Calculated properties

When FrKTe₂ (P-62m) is calculated with r2SCAN+rVV10, the formation energy from the elements is -0.96 eV per atom.
We ran r2SCAN on SrNi₂Ga₃ (Cmcm) and found that its PDOS(EF) of strontium 4d orbitals per eV per atom of Sr is 0.46, its PDOS(EF) of nickel 3d orbitals per eV per atom of Ni is 0.59, its PDOS(EF) of gallium 4s orbitals per eV per atom of Ga is 0.029 and its PDOS(EF) of gallium 4p orbitals per eV per atom of Ga is 0.36.
When Zr₅Pb₃ (P6₃/mcm) is calculated with PBE+D3, the formation energy from the elements is -0.30 eV per atom. In the lab, Zr5Pb3 (P63/mcm) shows a formation enthalpy of -404.8 kJ/mol (high-temperature direct synthesis calorimetry).
When Ca4Sn2N (I41/amd) is calculated with r2SCAN, the real permittivity ε′ at 633 nm is 11 and the imaginary part of the dielectric constant at a wavelength of 633 nm is 16.
When a HgAl₂SiAs₄(1 0 2) slab (I-42m) is calculated with r2SCAN, the valence band maximum below the vacuum level is 5.41 eV.
We ran r2SCAN on Sr₂HfNbSe₆ (P4/mmm) and found that its formation energy from the elements is -1.46 eV per atom.
We ran HSE06 on BiAlSeCl₄ (I-4) and found that its computed VBM–CBM gap is 3.42 eV.
When the FeCo (110) (Pm-3m)/KErS₂ (10-14) (R-3m) interface is calculated with r2SCAN+rVV10 (remark: this method failed a lab check: work of separation), the ideal work of separation is 1.40 J m⁻².